formula & space group & system & theory & remark & calculated E$_{g}$ [eV] & observed \\
\hline
Dy3BeCrS7 & P63 & - & DFT-HSE06 & 4f levels left out & 2.1 & - \\
monoclinic HgGa$_{2}$Se$_{2}$Te$_{2}$ & C2 & - & DFT-HSE06 & - & 1.5 & - \\
α-alane (aluminum hydride) & - & - & SCAN & - & 3.0 & optical gap 3.72 eV (powder, UV-vis diffuse reflectance absorption edge) \\
Sc7Co2S2 & Imm2 & (010) surface, 20.3 Å film & HSE12s & - & 0.0 & - \\
Ti5Mo3 & P4/mmm & -1.5% uniaxial strain along [001] & DFT-HSE06 & - & 0.0 & unstrained Ti0.625Mo0.375 (alloy, bcc, Im-3m): band gap 0 eV (a metal, no gap) \\
monoclinic NaTl$_{3}$Tc$_{2}$O$_{8}$ & C2/m & - & DFT-HSE06 & - & 1.2 & - \\
rhombohedral ordered MgSe$_{0.25}$Te$_{0.75}$ & R3m & - & TASK & - & 4.2 & - \\
tetragonal Ca$_{2}$OSe & P4/nmm & - & DFT-HSE06 & - & 3.5 & - \\
orthorhombic Nb$_{4}$PdAg & Cmmm & - & DFT-HSE06 & - & 0.0 & - \\
cubic ErPt$_{3}$ & Pm-3m & - & DFT-r2SCAN & 4f levels left out & 0.0 & - \\
triclinic NbSe$_{2}$Cl$_{2}$ & P-1 & - & DFT-HSE06 & - & 1.9 & - \\
tetragonal Ir$_{2}$FeSn & P4/mmm & - & DFT-r2SCAN & - & 0.0 & - \\